BaAg$_{2}$SiSe$_{2}$S$_{2}$ in No. 5 was studied in r²SCAN+rVV10 and r²SCAN, where its wavenumber ν̃ of the most intense IR line equals 505 cm^-1, its maximum IR mode intensity equals 598 km/mol, its IR intensity summed over all modes equals 2141 km/mol and its wavenumber of the highest-lying longitudinal polar phonon equals 531 cm^-1.
RbNaV2O6 in C2/c was studied in r2SCAN meta-GGA, where its conduction-band effective mass equals 11.00 m_0.
Ba$_{6}$Te$_{3}$SeS$_{2}$ in No. 12 was studied in r²SCAN+rVV10, where its energy above the convex hull equals 26 meV/atom, its E$_{coh}$ equals 4.72 eV/atom, its calculated density equals 4.89 g/cm^3 and its formation enthalpy with spin-orbit coupling equals -2.243 eV/atom.
Within r²SCAN+rVV10, trigonal lanthanum oxide (01$\bar{1}$1) with a hexagonal yttrium disilicide (11$\bar{2}$0) overlayer (remark: this method failed a lab check: work of separation) is found to have a W$_{sep}$ of 1.32 J/m^2.
Within r2SCAN meta-GGA, the Co$_{3}$AgCu$_{2}$(11$\bar{2}$0) surface in No. 156 (slab thickness = 3.8 Å) is found to have an E$_{vac}$ − E$_{F}$ of 4.30 eV.
CaMg$_{5}$Sb$_{4}$ in No. 164 was studied in r2SCAN meta-GGA, where its net magnetic moment μ equals 0.00 Bohr magnetons per atom.
Within r2SCAN meta-GGA, VNi4Ga3 in P4/mmm is found to have a density of states at the Fermi level of 0.53 per eV per atom.
Within r2SCAN meta-GGA, La$_{2}$Pd$_{3}$Ga$_{4}$Ge in No. 115 is found to have a Ge quadrupolar coupling constant C$_{Q}$ (absolute value) of 48.5 MHz and a highest nuclear quadrupole resonance frequency of germanium of 8.08 MHz.
Within r²SCAN+U, MgCr3O(PO4)3 in P21/m is found to have a first-neighbor distance r(P–O) of 1.50 angstrom, a first-neighbor distance r(Cr–O) of 1.89 angstrom and a first-neighbor distance r(Mg–O) of 2.03 angstrom.
Within r2SCAN meta-GGA, LiY$_{3}$Si$_{2}$O$_{8}$F$_{2}$ in No. 15 is found to have a mean net atomic charge of Li from Bader analysis of 0.92 e, a mean net atomic charge of Y from Bader analysis of 2.33 e, a mean net atomic charge of Si from Bader analysis of 3.30 e, a mean net atomic charge of O from Bader analysis of -1.61 e and a mean net atomic charge of F from Bader analysis of -0.83 e.
Hf$_{3}$InC$_{2}$ MAX phase was studied in r2SCAN meta-GGA, where its first-neighbor distance r(Hf–C) equals 2.23 angstrom and its first-neighbor distance r(Hf–In) equals 3.14 angstrom.
Within r²SCAN + SOC, HfSnS$_{3}$ in No. 62 (remark: The undoped crystal's own electrons and holes change the coefficient by 10 μV/K or more up to 10¹⁸ per cm³ at 900 K, and the second set's often at heavier doping and lower temperature too. Those values hang on the gap, and on giving electrons and holes the same relaxation time. r2SCAN usually makes a gap too narrow. HSE06 gives these bands a gap of 1.67 eV) is found to have an intrinsic σ/τ along the a axis at 600 K of 2.4e-05 ×10¹⁸ per Ω m s, an intrinsic σ/τ along the a axis at 900 K of 0.0022 ×10¹⁸ per Ω m s, an undoped electrical conductivity over relaxation time along the b axis at 600 K of 8.2e-05 ×10¹⁸ per Ω m s, an undoped electrical conductivity over relaxation time along the b axis at 900 K of 0.0088 ×10¹⁸ per Ω m s, an intrinsic c-axis conductivity per unit relaxation time (σ$_{c}$/τ) at T = 600 K of 1.3e-05 ×10¹⁸ per Ω m s and an intrinsic c-axis conductivity per unit relaxation time (σ$_{c}$/τ) at T = 900 K of 0.0013 ×10¹⁸ per Ω m s.
inverse spinel nickel gallate in No. 74 was studied in r²SCAN+U, where its energy above the convex hull equals 6 meV/atom and its calculated density equals 6.16 g/cm^3.
Within r2SCAN meta-GGA, C$_{14}$H$_{8}$Cl$_{2}$N$_{2}$O in No. 2 is found to have a non-SOC r2SCAN band gap of 3.27 eV.
TlMgScCl$_{6}$ in No. 163 was studied in r²SCAN+rVV10, where its G equals 9.0 GPa, its Young's modulus E equals 23.9 GPa, its transverse contraction ratio equals 0.32, its calculated density equals 3.22 g/cm^3, its B equals 19.1 GPa and its universal anisotropic index equals 2.6.
copper zinc tin sulfide (Cu$_{2}$ZnSnS$_{4}$) in No. 111 ((001) plane strained biaxially by -3.6%, remaining dimensions unchanged) was studied in r2SCAN meta-GGA (remark: without LO-TO splitting), where its maximum zone-center phonon frequency (no LO-TO splitting) equals 366 cm^-1. As measured, unstrained Cu2ZnSnS4 (I-4) has a highest zone-centre phonon of 352 cm⁻¹ (single crystal, polarised Raman scattering).
Within r2SCAN meta-GGA, Ca$_{3}$Fe$_{2}$N$_{4}$ in No. 44 (T = 300 K) is found to have a phonon thermal conductivity of 3.6 W/m-K, a lattice thermal conductivity κ$_{pure}$ of isotopically pure material of 3.6 W/m-K, a phonon thermal conductivity κ$_{ph}$ in grains of size 100 nm of 2.6 W/m-K, a phononic thermal diffusivity of 1.8 mm²/s, a constant-volume heat capacity of 2.02 MJ/(m³ K) and a heat-capacity-weighted mean anharmonic linewidth relative to frequency (%) of 2.4.
Ti$_{3}$Mo$_{2}$Al in No. 123 was studied in EAM (force field) (remark: doubtful: it relaxed to a cell whose proportions differ from the given one's by over 8%), where its bulk modulus B equals 129 GPa.
NdCuSi in No. 194 was studied in r2SCAN meta-GGA, where its G equals 52.2 GPa, its Young's modulus E equals 132 GPa, its transverse contraction ratio equals 0.27, its calculated density equals 6.43 g/cm^3, its B equals 92.7 GPa and its universal anisotropic index equals 0.69.
Within r2SCAN meta-GGA, Y$_{2}$Zn$_{2}$In in No. 127 (in the Y$_{2}$Au$_{2}$In lattice) is found to have a mean nearest-neighbour distance of 2.864 angstrom and a mean distance between the zinc site and the 9 closest atoms of 2.992 angstrom.
Within r²SCAN+U shifted to the HSE06 gap, Tl₂UI₂Br₄ in C2/m is found to have an energy at which direct absorption first reaches 1 per micrometre of 3.20 eV, a calculated absorption onset relative to the band gap of 0.51 eV, an energy at which direct absorption first reaches 10 per micrometre of 4.54 eV, a linear absorption coefficient (direct transitions, 589 nm) of 0.00 per μm and a η$_{max}$ of an ideal 0.5 μm thick solar cell (direct transitions only) of 3.2 %.
Within GGA-PBEsol, CdZn4SSe4 in I-4m2 is found to have a lowest q = 0 optical phonon frequency ν$_{opt}$ (minus sign if imaginary) of 38.21 cm^-1.
Within r2SCAN meta-GGA, La$_{2}$CoAu in No. 38 is found to have a first-neighbor distance r(La–Co) of 2.26 angstrom, a first-neighbor distance r(Co–Au) of 2.99 angstrom and a first-neighbor distance r(La–Au) of 3.01 angstrom.
monolayer ZrNCl on W(110) was studied in r²SCAN+rVV10 with HSE06 band edges (remark: this method failed a lab check: a barrier's change between two contacts, against spectra), where its electron Schottky barrier equals 0.094 eV and its hole Schottky barrier equals 2.787 eV.